Calculated properties

LDA gives RuNbO4 (Cmmm) a magnetic moment of 0.00 μB/atom. r²SCAN predicts that trigonal Ba3Ge2C6H3 (P3m1) has a density of 4.55 g/cm³, an energy above competing phases of 11 meV/atom, a cohesive energy of 5.12 eV/atom and a states at Fermi level of 0.14 per eV per atom. PBE+D3 predicts that tetragonal In2BP3 (I-4m2) has a lowest optical phonon at the zone centre (negative if imaginary) of 50.11 cm⁻¹. r²SCAN predicts that cubic LaIn3 (Pm-3m) has a resistivity at 300 K of 17.4 μΩ cm. When it is measured, the resistivity is 15.7 μΩ cm (AuCu3 type, single crystal, 300 K, four-probe dc). r²SCAN gives tetragonal TlFeBr2F (I4/mmm) a density of 4.12 g/cm³, an energy above competing phases of 86 meV/atom and a cohesive energy of 3.30 eV/atom. G₀W₀@r²SCAN gives orthorhombic K2PdS2 (Immm) a least direct gap by G0W0 from r2SCAN of 3.01 eV and an excess of the least direct gap over the band gap by G0W0 from r2SCAN of 0.51 eV. LDA predicts that tetragonal LiZnGa2 (P4/mmm) has a volume of 14.4 Å³/atom. r²SCAN+rVV10 gives tetragonal Na4TlI5 (I4/m) a formation energy of -1.30 eV/atom. r²SCAN gives rhombohedral Nb3Mo3Re2 (R32) a formation energy of -0.14 eV/atom. PBE predicts that cubic Mg3ZnO4 (Pm-3m) ((001) biaxial strain, ε = -3%) has an electron effective mass of 0.28 m_e. r²SCAN+rVV10 predicts that vacancy-ordered double perovskite K2HfCl6 has a formation energy of -2.31 eV/atom. When it is measured, the formation enthalpy is -1957 kJ/mol (298 K). GW (G₀W₀@r²SCAN) predicts that trigonal LiCaLaN2 (P3m1) has a calculated band gap of 2.67 eV. PBE predicts that Mn2Fe2Co3Ni (P4/mmm) has a density of 7.98 g/cm³, an energy above competing phases of 28 meV/atom, a cohesive energy of 4.73 eV/atom and a states at Fermi level of 0.36 per eV per atom. PBEsol predicts that cubic Li2CuGe (F-43m) (remark: without LO-TO splitting) has a highest zone-center phonon of 438 cm-1. LDA gives B2 MgAg a density of states within about 0.2 eV of the Fermi level of 0.267 states/eV per atom, a mean Fermi velocity of 13.42 10⁵ m/s, a shear modulus (Hill average) of 32.66 GPa, a Young's modulus (Hill average) of 86.59 GPa, an elastic constant C11 of 99.44 GPa and an elastic constant C12 of 74.42 GPa. In the lab, it shows a C11 of 84 GPa (B2, single crystal, 298 K) and a C12 of 57.65 GPa (beta', single crystal, 200 K). r²SCAN predicts that monoclinic NbCo2B (P2_1/c) has a largest atomic moment of 1.28 μB, a magnetisation of 0.00 T, a size of the spin polarisation at Fermi level of 0.0 % and a lead of parallel spins over the best other order of -27 meV per magnetic atom. r²SCAN+U predicts that InCr(BO3)2 (R-3) has a formation energy of -2.46 eV/atom. GW (G₀W₀@PBE) predicts that tetragonal Sc2InN3 (I4/mmm) has a calculated band gap of 1.49 eV. MACE-MPA-0 (machine-learned potential) predicts that HfTiNbN3 (I4mm) has a lowest optical phonon at the zone centre (negative if imaginary) of 92.51 cm⁻¹. PBE+D4 gives magnesite (MgCO3) (R-3c) ((0001) biaxial strain, ε = -1%) a hole mass (harmonic mean over directions) of 3.187 m_e, an energy relative to the unstrained cell of 1.622 meV/atom and a mean in-plane stress, positive in tension of -2.794 GPa. r²SCAN gives NaBiTi2O6 (Pmc21) a magnetic moment of 0.00 μB/atom. MACE-MPA-0 (machine-learned potential) gives orthorhombic TaNb3AsP3 (Pmm2) a lowest optical phonon at the zone centre (negative if imaginary) of 79.15 cm⁻¹. optB86b-vdW predicts that CsGaCl4 (P21/m) has a formation energy of -1.72 eV/atom. PBEsol gives rock salt NaBr (at a pressure of 1.5 GPa) (remark: without LO-TO splitting) a highest zone-center phonon of 161 cm-1. Experiment gives NaBr (Fm-3m) a highest zone-centre phonon of 135 cm⁻¹ (film, far-infrared transmission).